Calculated properties

Compound & Symmetry & Method & Volume per atom [A^3/atom] & experiment \\
\hline
intermetallic RuCuGa₂ & P4/mmm & PET-MAD-S 1.6 (machine-learned potential) & 13.2 & - \\
AgF₆₃Sb₁₆Zn₈ & Cm & rev-vdW-DF2 & 15.0 & - \\
In3Ga3PAs5 & R3 & r2SCAN & 25.1 & - \\
ZnRe2O8 & P-3m1 & vdW-DF3-opt2 & 16.0 & - \\
intermetallic FePdNi & Amm2 & PET-OMat-S (machine-learned potential) & 12.8 & - \\
zinc-blende AlN & - & r2SCAN+rVV10 & 10.4 & AlN (P63mc): volume 10.43 Å³/atom (diffraction) \\
copper scandium tantalum nitride CuSc₂TaN₄ & C2/m & r2SCAN & 12.2 & - \\
intermetallic YTaGa & P4/nmm & r2SCAN & 21.8 & - \\
intermetallic TiNiZn & P6̄2m & r2SCAN & 13.4 & - \\
Mn2CrAl & P4/mmm & r2SCAN & 14.3 & - \\
LaMn2AlGaSi & P4mm & LDA & 16.8 & - \\
KCaF3 & Pnma & r2SCAN & 16.6 & - \\